Simulation summary

crystal; symmetry; system; functional; remark; atomic volume [Å³ per atom]; experiment
V8Ru; I4/mmm; -; r²SCAN; -; 13.2; -
Co2Fe0.25V0.75Al; Fm-3m; randomly substituted solid solution; r²SCAN; -; 11.6; -
LaYIn4; Amm2; -; r²SCAN; -; 27.3; -
KSr2RuO5; Immm; -; r²SCAN; not the ground state; 15.2; -
Tl2HgPuCl6; R3; -; r2SCAN+rVV10; -; 34.8; -
Zr3PdZn2; P4/mmm; -; r2SCAN+D3(BJ)-ATM; -; 18.2; -
Sm4MgRh; F-43m; -; r²SCAN; -; 28.3; -
ScCdIn2; P4/mmm; -; r2SCAN+rVV10; -; 21.6; -
tantalum diarsenide (TaAs2); P6222; -; HSE; -; 16.5; -
AlGa2PAs2; I-4m2; uniaxially strained by +1% along [100]; GGA-PBEsol; -; 22.0; -
Ru2IrGa3; P4/mmm; -; r²SCAN; -; 13.6; -
C4H3N3; Pc; uniaxially strained by +3% along [001]; rVV10; -; 10.5; unstrained C4H3N3 (Pc): volume 10.74 Å³/atom (158 K, diffraction)
Sr3Cd2SnGe; Imm2; -; r²SCAN; -; 32.1; -
Ag3SbTe4; Pmn21; -; r2SCAN+rVV10; -; 32.4; -
Ag8SbP2; C2/m; -; PET-OMat-S (machine-learned potential); -; 19.2; -
Ca2La4Sn2CN; I4/mmm; -; LDA; -; 24.9; -